Computed values

r2SCAN gives ScNi2Sn (space group P63/mmc) a formation energy per atom of -0.52 eV atom⁻¹. r2SCAN gives BaLa4Si3O13 (space group No. 173) a bulk modulus K of 121 GPa. r²SCAN+rVV10 gives the monolayer WS2/NiTe2 interface a rigid work of separation of 0.299 J m-2, an interfacial separation d_int of 3.49 angstrom, a contact work function of 4.66 eV and a vacuum level change (sheet-covered minus bare surface) of 0.0114 eV. HSE06+SOC gives p-type transport in orthorhombic TiNiSi (space group No. 62) a (PF/τ)_max (300 K) of 9.3 ×10¹⁰ W/(m K² s), a (PF/τ)_max (600 K) of 14 ×10¹⁰ W/(m K² s) and a (PF/τ)_max (900 K) of 9.2 ×10¹⁰ W/(m K² s). HSE06 gives K4U3ZrS8 (space group No. 166) a calculated band gap of 0.00 eV. r2SCAN predicts that ScZrRu (space group C2/m) has an atomic volume of 20.1 Å3/atom. r²SCAN with HSE06 band edges gives the ZrO2/Pt3Lu interface (remark: a learned potential made the glass; doubtful) a Φ_Bp of 3.319 eV. r2SCAN predicts that LiFe2AlSi2 (space group No. 99) has a bulk modulus K of 105 GPa. r2SCAN predicts that CaPtAl3 (space group No. 62) has a DOS(E_F) of 0.28 per eV per atom. r²SCAN+rVV10 with HSE06 band edges gives Zr on Sm's site in Na3SmBr6 (space group R-3) a zero-phonon line (ZPL) for hole capture at q = 0 of 3.31 eV, a relaxation energy E_rel (hole capture, initial charge 0) of 0.67 eV, an average phonon energy ⟨ħω⟩ for hole trapping at a defect of charge 0 of 22 meV, a lower bound on the Huang–Rhys factor S for hole capture in charge state 0 of 30.0, a classical barrier height E_b for nonradiative h⁺ capture at q = 0 of 2.60 eV and a PL peak position for radiative hole capture by the 0 charge state of 2.64 eV. r²SCAN+rVV10 gives La2ScZrSb4 (space group No. 10) a volume-normalized absorption cross section of a small nanosphere in water (400–700 nm) of 13 μm²/μm³ and a volume-normalized absorption cross section of a small nanosphere in water (700–1350 nm) of 4.9 μm²/μm³. r2SCAN predicts that Mg3SiO4F2 (space group No. 62) (at T = 600 K) has a median free path ℓ of the phonons that carry heat of 15 nm, a v_median of heat-carrying phonons of 4.4 km/s and a median lifetime of heat-carrying phonons of 2.8 ps. BEEF-vdW predicts that K3Ta2AsS11 (space group Cc) has an atomic volume of 26.9 Å3/atom. When K3Ta2AsS11 (Cc) is measured, the volume is 24.22 Å³/atom (100 K, diffraction). r2SCAN gives Ti5B2As (space group No. 140) an atomic volume of 13.4 Å3/atom. r²SCAN+rVV10 with HSE06 band edges gives P4/nmm SrHBr(001) on P4/nmm PbBrF(001) a barrier height for holes going from SrHBr to PbBrF of 0.556 eV and a barrier height for electrons going from PbBrF to SrHBr of 2.07 eV. r2SCAN gives LaYGa2O6 (space group No. 26) a frequency of the strongest IR mode of 286 cm^-1, a highest infrared intensity among the vibrational modes of 1430 km/mol, a sum of IR intensities of 8519 km/mol and an ω_LO,max of 680 cm^-1. HSE06 predicts that ZrMoSeTe3 (space group P3m1) (remark: doubtful: it includes the strain energy of another functional's geometry) has a formation energy per atom of -0.71 eV atom⁻¹. r2SCAN gives TiMoB2 (space group No. 26) an imaginary dielectric function ε_2 (interband only) at 3 eV of 17 and an imaginary dielectric function ε_2 (interband only) at 5 eV of 13. r²SCAN+rVV10 gives TaNi2Te2 (space group No. 62) an occupation n_5p per Te atom of 4.3 and an occupied Te 5p band center relative to the Fermi level of -3.77 eV. N12 predicts that the neutral S vacancy (VS) in Mo2SSe2Te (space group No. 187) (cell size N_atoms = 36) (remark: doubtful: the moment doesn't fit the electron count, so bands are partly filled on this k-mesh) has a calculated gap between the highest occupied and lowest unoccupied levels of 0.000 eV. HSE06 gives AgTaS3 (space group No. 11) a calculated smallest valence-to-conduction band separation at the same k-point of 0.71 eV, a calculated band gap in the presence of spin-orbit coupling of 0.73 eV and a calculated min. direct gap (incl. SOC) of 0.73 eV. r²SCAN+SOC gives Fe3PdP4 (space group No. 6) a magnetocrystalline anisotropy constant of 0.079 MJ/m³, an anisotropy energy E_ani of 0.048 meV per magnetic atom and a spin-only saturation magnetization μ₀M_s of 0.06 T. r2SCAN predicts that CaLaO2(O2) (space group No. 8) has a vibrational free energy F_vib at T = 50 K of 53 meV atom⁻¹, a vibrational free energy F_vib at T = 100 K of 51 meV atom⁻¹, a vibrational free energy F_vib at T = 200 K of 38 meV atom⁻¹, a vibrational free energy F_vib at T = 298 K of 16 meV atom⁻¹, a vibrational free energy F_vib at T = 600 K of -91 meV atom⁻¹ and a vibrational free energy F_vib at T = 1000 K of -288 meV atom⁻¹. r2SCAN predicts that Na6ScTa3Si6O24 (space group No. 1) has a r2SCAN high-frequency relative permittivity of 3.03. r²SCAN+U predicts that LaNbVO6 (space group C2) has a net spin moment of 0.11 μ_B/atom. r²SCAN+rVV10 predicts that VMoTeSe3 (space group No. 156) has an elastic stiffness C11 of 144 GPa, an elastic stiffness C12 of 34.4 GPa, an elastic stiffness C13 of 16.4 GPa, an elastic stiffness C33 of 45.6 GPa, an elastic stiffness C44 of 13.1 GPa and an elastic stiffness C14 of -0.3 GPa. r2SCAN gives Nb2TiVS2O6 (space group No. 38) a highest spin magnetic moment among all atomic sites of 1.645 Bohr magnetons. HSE06 gives CsLiSnBr5Cl (space group No. 1) an average distance between Br and its 2 nearest neighbours of 2.694 angstrom. r²SCAN+rVV10 gives C12H14CoLiN10O2 (space group C2/c) an E_above_hull of 202 meV atom⁻¹, a cohesive energy of 4.81 eV atom⁻¹ and a mass density of 1.46 g cm⁻³. r2SCAN gives Ba2Pd4GeAs3 (space group No. 115) an atomic volume of 21.1 Å3/atom. r2SCAN gives CaMg3Si4O12 (space group No. 5) (at T = 300 K) a median free path ℓ of the phonons that carry heat of 24 nm, a v_median of heat-carrying phonons of 4.2 km/s and a median lifetime of heat-carrying phonons of 4.9 ps. r2SCAN predicts that CsIn3 (space group No. 119) (remark: signs depend on the cell's orientation) has an e15 component of the piezoelectric stress tensor of 0.18 C m⁻² and an e31 component of the piezoelectric stress tensor of -0.10 C m⁻².